DFT results

LaPt4Zn2 (I4/mmm) by DFT-r2SCAN -> density ρ 14.32 g/cm³, average nearest-neighbor distance ⟨dNN⟩ 2.736 Å, a 6.775 Å, c-axis length 5.307 Å, average distance from the Pt site to its 11 nearest neighbors 2.875 Å
Ca3MoO6 (R-3, No. 148) by DFT-r2SCAN -> rms deviation of oxygen atoms from their equilibrium positions along one axis at 0 K 5.7 pm, rms deviation of oxygen atoms from their equilibrium positions along one axis at 300 K 9.4 pm, rms deviation of calcium atoms from their equilibrium positions along one axis at 0 K 4.7 pm, rms deviation of calcium atoms from their equilibrium positions along one axis at 300 K 8.8 pm, rms deviation of molybdenum atoms from their equilibrium positions along one axis at 0 K 3.4 pm, rms deviation of molybdenum atoms from their equilibrium positions along one axis at 300 K 7.8 pm
Br4Ce (P2/c, No. 13) by r2SCAN+rVV10 -> formation energy from the elements -1.7 eV atom⁻¹
Mo4Nb3Ta3W4 (Amm2, No. 38), Amm2 order with 67% unlike pairs by DFT-HSE06 -> theoretical band gap 0.0 eV
Al6As5P (P-4m2, No. 115), at 2 GPa by evGW0@r2SCAN -> theoretical band gap 2.0 eV
Al3Pt4SnSr2 (P-4m2, No. 115) by DFT-r2SCAN -> principal EFG component Vzz at the Sr site 2.41 ×10²¹ V/m², EFG asymmetry parameter η at the Sr site 0.35, modulus of the strontium nuclear quadrupole coupling e²Qq/h 17.7 MHz, highest Sr NQR frequency 2.93 MHz, principal EFG component Vzz at the Sn site -3.75 ×10²¹ V/m², EFG asymmetry parameter η at the Sn site 0.00
Mg3O6Te (R-3, No. 148) by G0W0 with the Bethe-Salpeter equation (from r2SCAN) (remark: estimated for the indirect exciton, with the direct one at 5.72 eV) -> theoretical optical band gap (G0W0-BSE) 5.47 eV
AlAuCu6 (P-6m2, No. 187) by DFT-r2SCAN -> resistivity × MFP, worst axis 11.8 ×10⁻¹⁶ Ω m²
Ho6NiSe5 (C2/m) by DFT-r2SCAN -> B0 68 GPa
CrB-type HfAl (Cmcm), Al and Hf on each other's sites, charge: 0 by DFT-r2SCAN -> close anti-site pair energy 2.24 eV
YScV2Ge2 (I4mm), double counting: fixed, bands: r2scan, kelvin: 600 by r2SCAN+DMFT at 600 K with a fixed double counting, paramagnetic -> energy gap from paramagnetic DMFT 0.0 eV, mass enhancement m*/m from DFT+DMFT 1.40, DMFT Sommerfeld coefficient per mole of formula units 23.3 mJ/(mol K²), largest PM-state long-lived site magnetic moment along one axis calculated with DMFT 0.70 μB, maximum root-mean-square z component of the instantaneous local moment in DMFT 2.00 μB
CSi (P3m1, No. 156), -1.5% biaxial strain in the (11-20) plane by DFT-PBEsol -> cell volume per atom 10 Å3/atom; vs measured: unstrained CSi (R3m): volume 10.33 Å³/atom (diffraction)